Calculated properties

| compound | space group | system | method | remark | result | expt. |
|---|---|---|---|---|---|---|
| Ba2Sr4N3I3 | P-3m1 | - | r²SCAN+rVV10 | - | electron eff. mass (ab plane) 0.59 m_e | - |
| tetragonal UCr4C4 | I4/m | - | r2SCAN | - | theoretical band gap 0.00 eV | - |
| monoclinic Zr2As2O | C2/m | - | LAK | doubtful: it includes the strain energy of another functional's geometry | formation energy -1.71 eV per atom | - |
| tetragonal Ca3BeN2O | P4/mmm | on the lattice of Sr3BeN2O | PBEsol | - | softest optical mode frequency at q = 0 (negative if unstable) -52.68 1/cm | - |
| trigonal ZrSi3CGe3 | P3m1 | - | r2SCAN | - | theoretical band gap 0.00 eV | - |
| monoclinic Cs3LaBi2S6 | C2/m | - | r²SCAN+rVV10 | - | conduction-band effective mass 0.81 m_e | - |
| α-Ge3N4 | - | at 300 K | r2SCAN | - | a-axis lattice thermal conductivity of a single 100 nm grain 10 W/m·K; lattice thermal conductivity along the b axis within a single 100 nm grain 10 W/m·K; c-axis lattice thermal conductivity of a single 100 nm grain 22 W/m·K | - |
| MgPd deposited on c-BN(110) | - | - | r²SCAN with HSE06 band edges | this method failed its lab check | Φ_Bn 2.52 eV; Φ_Bp 3.26 eV | - |
| cubic ZrCoRuAl | F-43m | - | r2SCAN | - | C11 319 GPa; C12 89.3 GPa; C44 104 GPa | - |
| monoclinic BaCm2Si3O10 | P2_1/m | - | r2SCAN | - | formation energy -3.32 eV per atom | - |
| Zr4VN4 | I4/m | - | r2SCAN | - | C16 -1.9 GPa | - |
| rhombohedral Cu4PdAl5O10 | R-3m | - | PBEsol+DMFT at 600 K | - | spectral weight on magnetic ions normalised to the total at the poorer edge of the DMFT energy gap, assigned 0 if there is no gap or a broad band sets it 0.00 % | - |
| triclinic Sc3TiO6 | P-1 | - | r²SCAN+U | - | linear pressure coefficient of E_g -13.7 meV/GPa; theoretical band-gap deformation potential dE_g/d ln V 2.53 eV; theoretical logarithmic volume derivative of the minimum direct bandgap 2.98 eV; log-log slope of magnetic moment versus volume 0.18; hydrostatic bulk modulus 185 GPa | - |
| amorphous TiO2–SiO2–Nb2O5 (43.5 mol% TiO2, 38.8 mol% SiO2, 17.6 mol% Nb2O5) | - | - | r²SCAN+rVV10 | a learned potential made the glass | harmonic phonon specific heat at 100 K 0.232 J g⁻¹ K⁻¹; harmonic phonon specific heat at 150 K 0.360 J g⁻¹ K⁻¹; harmonic phonon specific heat at 200 K 0.461 J g⁻¹ K⁻¹; harmonic phonon specific heat at 250 K 0.541 J g⁻¹ K⁻¹; harmonic phonon specific heat at 300 K 0.604 J g⁻¹ K⁻¹; harmonic phonon specific heat at 400 K 0.692 J g⁻¹ K⁻¹ | - |
| orthorhombic ZrS3 | Cmcm | substitutional P on the S site, site 8g at 0.2 0.91 0.25 | r²SCAN+rVV10 with HSE06 band edges | - | no. of unpaired e⁻ (charge +3) 0.00; no. of unpaired e⁻ (charge +2) 1; no. of unpaired e⁻ (charge +1) 0.00; no. of unpaired e⁻ (charge 0) 1; no. of unpaired e⁻ (charge -1) 0.00 | - |
| monoclinic Na3Se4 | C2 | - | r²SCAN+rVV10 with the gap of HSE06, with independent particles | - | imaginary refractive index k of the film at 193 nm 1.08; n_film(193 nm) 2.13 | - |
| monoclinic La4Cr4O11 | P2/c | (001) surface | r²SCAN+U | may be polar | surface formation energy 1.52 J m⁻² | - |
| orthorhombic Ca4Cu3In | Pmm2 | - | r2SCAN | - | lightness in the CIE L*a*b* color space 86; CIE a* -2; b* 10; C*_ab 11 | - |
| tetragonal Nb2Ni2Ir | P4/mbm | - | r2SCAN | - | mean Nb Bader volume 12.5 Å³; mean Ni Bader volume 12.6 Å³; mean Ir Bader volume 20.1 Å³ | - |
| Ag2FeF5 | Immm | - | r²SCAN+U shifted to the HSE06 gap | - | energy at which direct absorption first reaches 1 per micrometre 3.50 eV; theoretical optical absorption onset relative to E_g 0.09 eV; energy at which direct absorption first reaches 10 per micrometre 3.65 eV; α_direct at λ = 589 nm 0.00 per μm; ideal solar cell efficiency η (thickness L = 0.5 μm, direct absorption) 1.3 % | - |
| MoTe2 | P-6m2 | - | r²SCAN and r²SCAN+rVV10 | signs depend on the cell's orientation | ionic contribution to the Pockels coefficient r22 -0.03 pm/V | - |
| CuAlTe2 | I-42d | Cr substituting for Al, 1 in 8 | MS0 | - | total spin magnetic moment of the cell 3 Bohr magnetons; maximum local spin moment 3.568 Bohr magnetons | - |
| fcc Ar | Fm-3m | - | rVV10 | - | K_0 5 GPa | bulk modulus 2.65 GPa (low-temperature) |
| Zr2Zn2InGa | P-6m2 | - | r2SCAN | - | 5p orbital population per In atom (occupied states) 2.9; indium 5p band centre (filled states only, Fermi level at zero) -2.92 eV; 4s orbital population per Ga atom (occupied states) 1.3; gallium 4s band centre (filled states only, Fermi level at zero) -7.06 eV; 4p orbital population per Ga atom (occupied states) 2.9; gallium 4p band centre (filled states only, Fermi level at zero) -2.86 eV | - |